DFT results

compound; symmetry; method; result; lab value
Ca2Ga2H2O8Si; I-42m, no. 121; r²SCAN; "Fröhlich coupling constant αh 12; electron Fröhlich coupling constant 2.1"; -
Fe(110)/AgAlTe2(110); -; r2SCAN+rVV10; "minimum atom–atom distance between film and substrate 2.38 Å; interface dipole (ID) 0.46 eV"; -
Ti-Pd-Cu compound Ti5Pd4Cu; Pmmm, no. 47; r²SCAN; "Ti 3d orbital occupancy per atom 2.9; band center ε_3d − EF of occupied Ti states -1.73 eV; Pd 4d orbital occupancy per atom 9.2; band center ε_4d − EF of occupied Pd states -3.87 eV; Cu 3d orbital occupancy per atom 9.6; band center ε_3d − EF of occupied Cu states -3.37 eV"; -
Mg-Pt-Al compound Mg3Pt4Al7; C2/m, no. 12; r²SCAN; "interband part of Im ε(ω) at a photon energy of 0.5 eV 120; interband part of Im ε(ω) at a photon energy of 0.75 eV 78; interband part of Im ε(ω) at a photon energy of 1 eV 48; interband part of Im ε(ω) at a photon energy of 1.25 eV 36; interband part of Im ε(ω) at a photon energy of 1.5 eV 29; interband part of Im ε(ω) at a photon energy of 2 eV 20"; -
Mg-Pt-Cu compound Mg2Pt3Cu; Cmmm, no. 65; r²SCAN; "Cu quadrupolar coupling magnitude 8.36 MHz; highest zero-field quadrupole resonance frequency of the Cu nuclei 4.38 MHz"; -
Mg-Ag-Zn compound MgAg4Zn4; I4/mmm, no. 139; r²SCAN; "elastic tensor component C11 139 GPa; elastic tensor component C12 57.4 GPa; elastic tensor component C13 89.1 GPa; elastic tensor component C33 97.1 GPa; elastic tensor component C44 51.4 GPa; elastic tensor component C66 14.3 GPa"; -
C12H14Cl2N2Pd; P-1, no. 2; r2SCAN+rVV10; atomic volume 10.1 Å³ per atom; volume = 10.49 Å³/atom (100 K, diffraction)
rhodium zinc boride (Rh6Zn5B); Immm, no. 71; r²SCAN; "N_4d(EF) of Rh in states/(eV·Rh atom) 0.66; N_3d(EF) of Zn in states/(eV·Zn atom) 0.021; N_2p(EF) of B in states/(eV·B atom) 0.20"; -